Computed values

formula  symmetry  case  method  remark  result  lab value
SrNiH3  Pm-3m  -  r²SCAN  -  lowest optical vibration at Γ 157 cm⁻¹; highest vibration at Γ, without the longitudinal shift 1056 cm⁻¹  -
fluorite-type titanium hydride  -  at 2 gigapascals  GGA-PBE  -  volume 7.1 Å³/atom  TiH2 (Fm-3m) at ambient pressure: volume = 7.25 Å³/atom (diffraction)
Zr$_{2}$CN  Pmmm, #47  N$_{i}$ (q = 0), in-plane biaxial strain of +3%, (100) orientation (pseudocubic {110}), 32-atom simulation cell, elemental phases as reference  GGA-PBE  doubtful: it includes the strain energy of another functional's geometry  formation energy 2.32 eV  -
LiCd$_{2}$BrCl$_{4}$  Cm, #8  -  TASK  -  calculated excess of the least direct gap over the band gap in TASK 0.16 eV  -